2H-silver gallate in P6<sub>3</sub>/mmc by HSE06 -> theoretical lowest direct bandgap 3.42 eV [lab value: AgGaO2 (β, cristobalite structure, Pna21): band gap = 2.18 eV]
rhombohedral AgBiHf<sub>2</sub>O<sub>6</sub> in R3 by r²SCAN -> theoretical lowest direct bandgap 3.57 eV
monoclinic BiCuO<sub>2</sub> in P2<sub>1</sub>/m by HSE06 -> theoretical lowest direct bandgap 2.24 eV
NaCrTiO4 in Pnma by r2SCAN+U -> theoretical lowest direct bandgap 2.00 eV
rhombohedral Ni<sub>2</sub>CoTeO<sub>6</sub> in R3 by r²SCAN -> theoretical lowest direct bandgap 1.24 eV
CsK3F4 in I-43m by HSE06 -> theoretical lowest direct bandgap 7.70 eV, calculated density 3.15 g cm⁻³, energy relative to competing phases 20 meV atom⁻¹
MgScV2O6 in P1 by r2SCAN+U -> theoretical lowest direct bandgap 0.77 eV
tetragonal cadmium diarsenide in I4<sub>1</sub>22 by HSE06 -> theoretical lowest direct bandgap 1.49 eV
TaSeF3 in Cc by HSE06 -> theoretical lowest direct bandgap 3.01 eV
AuTe2Cl in Cmcm by HSE06 -> theoretical lowest direct bandgap 0.80 eV
trigonal NaCuMnS<sub>2</sub> in P3m1 by HSE06 -> theoretical lowest direct bandgap 2.14 eV
monoclinic CsHgPO<sub>4</sub> in C2 by r2SCAN+rVV10 -> theoretical lowest direct bandgap 3.42 eV
LiSnF3 in R-3 by HSE06+D3 -> theoretical lowest direct bandgap 4.65 eV, calculated density 4.01 g cm⁻³, energy relative to competing phases 35 meV atom⁻¹
RbLi4Pb2Cl13 in P1 by HSE06 -> theoretical lowest direct bandgap 2.72 eV
rhombohedral MnTc(BO<sub>3</sub>)<sub>2</sub> in R-3 by r2SCAN+U -> theoretical lowest direct bandgap 1.97 eV
monoclinic Li<sub>2</sub>Mg(CO<sub>3</sub>)<sub>2</sub> in C2/m by HSE06 -> theoretical lowest direct bandgap 6.86 eV, calculated density 2.45 g cm⁻³, energy relative to competing phases 32 meV atom⁻¹
Ba2ZrSe4 in I4/mmm by HSE06 -> theoretical lowest direct bandgap 1.09 eV
Ba2B3S6F in P-6 by HSE06 -> theoretical lowest direct bandgap 3.97 eV, calculated density 2.58 g cm⁻³
tetragonal spinel cupric chromite by r2SCAN+U -> theoretical lowest direct bandgap 0.27 eV
Ag4CoSc3O8 in R-3m by HSE06 -> theoretical lowest direct bandgap 3.38 eV
tetragonal KInS<sub>2</sub> in I-42d by r²SCAN -> theoretical lowest direct bandgap 2.41 eV
triclinic Hg<sub>9</sub>O<sub>8</sub>F<sub>2</sub> in P-1, NSP calculation by r2SCAN+D4 -> theoretical lowest direct bandgap 1.40 eV
proustite (silver orthothioarsenite) by HSE06 -> theoretical lowest direct bandgap 2.42 eV [lab value: smallest direct gap = 2.17 eV (optical absorption)]
rhombohedral RbTlO<sub>2</sub> in R-3m by HSE06 -> theoretical lowest direct bandgap 2.24 eV